| compound | symmetry | functional | result | measured |
|---|---|---|---|---|
| wulfenite (lead molybdenum oxide) (PbMoO4) | - | DFT-PBEsol | α_V/3 (300 K) 15.77 ppm/K; average Grüneisen parameter at 300 K 1.573; isobaric heat capacity at 300 K 120.66 J/(mol K); entropy at 298.15 K 159.36 J/(mol K) | linear thermal expansion coefficient 18.7 10⁻⁶/K (powder, 298 to 1173 K, high-temperature X-ray diffraction), Grüneisen parameter 1.393 (298 K, Hill average from single-crystal elastic constants, ultrasonic pulse), heat capacity 119.7 J/(mol K) (298.15 K, evaluated compilation), standard entropy 39.7 cal/(mol K) (298 K) |
| In2S3 | Cc | DFT-PBEsol | softest optical mode frequency at q = 0 (negative if unstable) 47.01 cm-1; α_V/3 (300 K) 8.002 ppm/K; average Grüneisen parameter at 300 K 0.347; isobaric heat capacity at 300 K 114.90 J/(mol K); entropy at 298.15 K 167.55 J/(mol K) | In2S3 (I41/amd): heat capacity 118 J/(mol K) (298.15 K); In2S3 (SOL-A): standard entropy 39.1 cal/(mol K) (298 K); In2S3 (tetragonal beta, ordered-vacancy defect spinel, I41/amd): linear thermal expansion coefficient 6.7 10⁻⁶/K (along c, 309 to 704 K, temperature-dependent synchrotron powder XRD) |